DFT results

Calculations on cubic Ni7 Pt1 [Fm-3m] with r²SCAN yield an interband ε2 (0.5 eV) of 72, an interband ε2 (0.75 eV) of 38, an interband ε2 (1 eV) of 32, an interband ε2 (1.25 eV) of 32, an interband ε2 (1.5 eV) of 32 and an interband ε2 (2 eV) of 25.
With r²SCAN, we obtain for rhombohedral Mg2 Pd9 Sc1 [R-3m] a density of states within about 0.4 eV of the Fermi level of 0.612 states/eV per atom.
Measurements on O3 Ru1 Sr1 (orthorhombic distorted perovskite, Pnma) find a Debye temperature of 368 K (ceramic, calorimetric, thermal relaxation calorimetry). With r²SCAN, we obtain for monoclinic O3 Ru1 Sr1 [C2/m] a highest phonon frequency of 749 cm-1, a mean phonon frequency of 353 cm-1, a Debye temperature of the mean phonon frequency of 678 K, a widest phonon gap of 51 cm-1, a zero point energy of 65.7 meV/atom and an isochoric specific heat at 298 K of 0.405 J/(g K).
With r²SCAN, we obtain for Pt2Ge2TeS [P21] a lowest optical phonon at the zone centre (negative if imaginary) of 91.54 cm⁻¹.